Simulation summary

Calculations on TcRb2I4Cl2 (C2/m, No. 12) with r2SCAN + spin-orbit coupling yield an orbital moments (spins along [1 0 0.82], Cl) of 0.001 μB.
Calculations on InSn4Sb7 (P-3m1) with r2SCAN+rVV10 yield a width of the hyperbolic range of photon energy of 0.00 eV, a chroma C* of 1, a lightness L* of 94, a redness a* of 0.00, a yellowness b* of -1 and a least plasma energy over polarisations of 6.38 eV.
With r2SCAN+U, we obtain for SnHfCrO6 (P-31c, No. 163) a nearest neighbours (Cr–O) of 1.92 Å, a nearest neighbours (Hf–O) of 2.07 Å and a nearest neighbours (Sn–O) of 2.09 Å.
With r2SCAN+rVV10, we obtain for the (116) surface of In2PbTe (I-42d) a surface energy of 0.4 J/m2.
Calculations on Pd3NiSe6 (R3, No. 146) with DFT (r2SCAN) yield a plasma frequency of 2.57 eV, a rms Fermi velocity of 3.29 ×10⁵ m/s, a resistivity times mean free path of 26.2 ×10⁻¹⁶ Ω m², a lowest plasma frequency of 2.52 eV, a highest plasma frequency of 2.59 eV and a resistivity times mean free path along best axis of 25.3 ×10⁻¹⁶ Ω m².
With DFT (r2SCAN), we obtain for Pd4Ni2Ge3 (Amm2, No. 38) a lattice constant a of 3.165 Å, a lattice constant b of 11.86 Å, a lattice constant c of 6.752 Å, a density of 9.971 g/cm³, a mean distance to the nearest neighbour of 2.472 Å and a shortest distance from Ni to its first shell of neighbours of 2.597 Å.
With r2SCAN+U, we obtain for NaMnVO4 (Pnma) a Neel temperature of 7.9 K, a mean field temperature of 22 K, a Curie Weiss temperature of -17 K, a magnon bandwidth of 2.4 meV and a fastest magnon speed of 1.0 km/s.
With r2SCAN+rVV10, we obtain for Pb9(ClO4)2F16 (R-3) a distance to the next valence band of 0.08 eV.
Calculations on MnCs2Br6 (Fm-3m, No. 225) with HISS yield a magnetic moment of 0.3 μB/atom.
With DFT (PBEsol), we obtain for Al4Ir5RuMo2 (I4/mmm, No. 139) (-0.8% [100] uniaxial strain) a lowest optical phonon at the zone centre (negative if imaginary) of 102.0 cm⁻¹.
With DFT (r2SCAN), we obtain for In2Ba3Ge3 (Cmcm, No. 63) a permittivity at 633 nm (ε1) of 12 and a permittivity at 633 nm (ε2) of 21.
Calculations on PuKTeCl2 (Cmcm, No. 63) with r2SCAN+rVV10 yield a band centre from the Fermi level (filled shells, Te 5s) of -10.87 eV, an electrons per atom (filled shells, Te 5p) of 4.4, a band centre from the Fermi level (filled shells, Te 5p) of -2.38 eV, an electrons per atom (filled shells, Cl 3p) of 5.5 and a band centre from the Fermi level (filled shells, Cl 3p) of -3.89 eV.
Calculations on fct FePt ((001) biaxial strain, ε = -0.8%) with PET-OMat-S (machine-learned potential) (remark: not the ground state) yield a volume of 13 Å³/atom. Experiment gives unstrained FePt (P4/mmm) a volume of 13.80 Å³/atom (diffraction).
With r2SCANh, we obtain for VTiO3 (R-3, No. 148) a calculated band gap of 1.4 eV.
With DFT (r2SCAN), we obtain for AuAg5F8 (I-4, No. 82) (remark: without LO-TO splitting) a highest zone-center phonon of 529 cm-1.
With DFT (r2SCAN), we obtain for ScNiC (P42/mmc) a shear modulus of 76.9 GPa, a Young's modulus of 199 GPa, a Poisson ratio of 0.29, a density of 4.93 g/cm³, a hydrostatic bulk modulus of 155 GPa and a universal anisotropy index of 1.4.
With r2SCAN and r2SCAN+rVV10, we obtain for TeOF2 (P21, No. 4) a refractive indices for light polarised (at θ = 21° from z and φ = 180° from x) of 1.776, a refractive indices for light polarised (at θ = 69° from z and φ = 0° from x) of 1.806 and a refractive indices for light polarised (along b) of 1.821.
With hybrid DFT (HSE06), we obtain for TiNi2Na2S4 (C2/m, No. 12) a calculated band gap of 0.9 eV.
Calculations on La7FeBr12 (R-3) with r2SCAN+rVV10 yield an electrons per atom (filled shells, Br 4p) of 5.3 and a band centre from the valence band top (filled shells, Br 4p) of -4.76 eV.
Calculations on a Ni substitutional on Mg (Ni_Mg) in ordered Mg0.25Zn0.75S (P-43m, No. 215) (optimal growth conditions for forming the defect) with r2SCAN with HSE06 band edges yield a formation energy with Fermi level at valence band top (charge +1) of -0.23 eV, a formation energy with Fermi level at valence band top (charge 0) of 0.39 eV, a formation energy with Fermi level at valence band top (charge -1) of 2.95 eV and a formation energy with Fermi level at valence band top (charge -2) of 6.97 eV.
With DFT (r2SCAN), we obtain for Au8Mg2Ge (Immm, No. 71) a field gradient Vzz (Mg) of -1.01 ×10²¹ V/m², a field gradient's asymmetry (Mg) of 0.07, a quadrupole coupling size (Mg) of 4.87 MHz, a highest NQR line (Mg) of 1.46 MHz, a field gradient Vzz (Ge) of 10.9 ×10²¹ V/m² and a field gradient's asymmetry (Ge) of 0.12.
Calculations on SnRhV6 (Pm-3, No. 200) with DFT (r2SCAN) (remark: The state that began with all its spins parallel has lost its moments, and lies 2.4 meV per spin above this order in r2SCAN, which is far less than parallel spins do in the model. So its spins don't follow the model, and none of these values can be relied on) yield a mean spins with what they induce (V) of 0.60 μB.
Calculations on a-Si–C–N (26 at.% Si, 38 at.% C and 36 at.% N, 2.742 g/cm3) with r2SCAN with HSE06's shift (remark: a learned potential made the glass; this method failed a lab check: refractive index) yield a refractive index at 633 nm of 2.606.
With DFT (PBEsol), we obtain for LiTaNb2O8 (Cm) a mean electronic relative permittivity of 4.839 and a long-wavelength refractive index (mean over directions) of 2.200.
Calculations on InBaKSb2 (C2/m, No. 12) with r2SCAN+rVV10 yield a calculated band gap of 0.4 eV.
With r2SCAN+rVV10, we obtain for Pm2CeCs3S6 (C2/m, No. 12) (remark: 4f levels left out) an energy above hull of 3 meV/atom, a density of 4.60 g/cm³ and a net moment without the 4f moments of Pm of 1 μB per formula unit.
With DFT (r2SCAN), we obtain for Pt2Ta (Immm, No. 71) a magnetic moment of 0.0 μB/atom.
Calculations on AlAsS4 (P222, No. 16) with r2SCAN + spin-orbit coupling yield a valence spin splitting of 0.00 meV and a conduction spin splitting of 0.00 meV.
Calculations on Nb7SrO9 (P4/mmm, No. 123) with DFT (r2SCAN) (remark: metallic, and in good metals electrons carry most of the heat) yield a bulk over shear modulus of 1.72, a longitudinal sound speed of 7.52 km/s, a transverse sound speed of 4.31 km/s, a mean sound speed of 4.78 km/s, a Debye temperature of 610 K and a minimum lattice thermal conductivity of 1.6 W/(m K).
With DFT (r2SCAN), we obtain for SnZn2Y (P4/mmm, No. 123) a formation energy of -0.4 eV/atom.
Calculations on Pt6HfSb (P4/mmm, No. 123) with DFT (r2SCAN) yield an interband ε2 (0.5 eV) of 22, an interband ε2 (0.75 eV) of 19, an interband ε2 (1 eV) of 22, an interband ε2 (1.25 eV) of 23, an interband ε2 (1.5 eV) of 27 and an interband ε2 (2 eV) of 28.
With DD-RSH-CAM, we obtain for H-type La2Si2O7 (+1.6% [010] uniaxial strain) a calculated band gap of 8.5 eV.